[PBEsol] In2GaAsBi2 (space group Cm): average volume per atom = 26 Å^3/atom
[LDA] MgNa2SiSe4 (space group I-42m): average volume per atom = 26 Å^3/atom
[PBEsol] Nb3VO8F4 (space group Pmm2, No. 25): average volume per atom = 14 Å^3/atom
[r2SCAN] Sr5PtAg (space group P21/m, No. 11): average volume per atom = 40 Å^3/atom
[r2SCAN+rVV10] Y2Te2S (space group Pnma, No. 62): average volume per atom = 27 Å^3/atom
[r2SCAN] BaAg3Al5 (space group Cmcm, No. 63): average volume per atom = 21 Å^3/atom
[r2SCAN] LuCuZnAs2 (space group Pnma): average volume per atom = 19 Å^3/atom
[r2SCAN] YHfTaB6 (space group P6mm, No. 183): average volume per atom = 10 Å^3/atom
[r2SCAN] wurtzite BeO (space group P63mc): average volume per atom = 7 Å^3/atom; vs lab value: volume 6.90 Å³/atom (diffraction)
[r2SCAN+rVV10] Na2CeAcSe4 (space group P2/m, No. 10): average volume per atom = 29 Å^3/atom
[r2SCAN] NaMoF4 (space group P21/c, No. 14): average volume per atom = 14 Å^3/atom
[MS-PBEl] cupric sulfide (space group Fm-3m, No. 225): average volume per atom = 14 Å^3/atom; vs lab value: CuS (P63/mmc): volume 16.97 Å³/atom (diffraction)
[PBEsol] α-PbO2-type titania, +2.4% uniaxial strain along [010]: average volume per atom = 10 Å^3/atom; vs lab value: unstrained TiO2 (P42/mnm): volume 10.41 Å³/atom (diffraction)
[r2SCAN+rVV10] SrZn (space group P63/mmc, No. 194): average volume per atom = 34 Å^3/atom
[r2SCAN] Zr2ZnC (space group P63/mmc): average volume per atom = 17 Å^3/atom
[HSE06] Ca2Ir2GaSi (space group P4mm, No. 99): average volume per atom = 20 Å^3/atom
[Stillinger-Weber (force field)] Cd5ZnS3Te3 (space group Cm): average volume per atom = 28 Å^3/atom
[r2SCAN] CeSnO4 (space group P4/nmm), 2 + 2 superlattice: average volume per atom = 12 Å^3/atom
[r2SCAN] Y2ScGaC (space group P4/mmm, No. 123): average volume per atom = 21 Å^3/atom
[r2SCAN] W12SiB6 (space group Im-3, No. 204): average volume per atom = 12 Å^3/atom
[r2SCAN+rVV10] InTi3Te6 (space group P21/m, No. 11): average volume per atom = 27 Å^3/atom
[r2SCAN+rVV10] C16H26Cl2CoN2O2 (space group P-1, No. 2): average volume per atom = 9 Å^3/atom
[r2SCAN] dimolybdenum nitride (space group Pmmn, No. 59): average volume per atom = 12 Å^3/atom; vs lab value: Mo2N (I41/amd): volume 11.76 Å³/atom (diffraction)
[r2SCAN] V3Ru5 (space group Cmmm, No. 65): average volume per atom = 13 Å^3/atom